[measured] K2La2Ti3O10 (Ruddlesden-Popper type, I4/mmm, Z = 2): volume of the unit cell = 448.3 Å³
[measured] ThTc2 (MgZn2 type, P63/mmc, Z = 4): volume of the unit cell = 232.4 Å³
[measured] YbRhSn (Fe2P type, P-62m, 9 atoms per cell, X-ray diffraction): volume of the unit cell = 179.7 Å³
[measured] C8H8O4Zn (P-1, Z = 2, 293 K, diffraction): volume of the unit cell = 419 Å³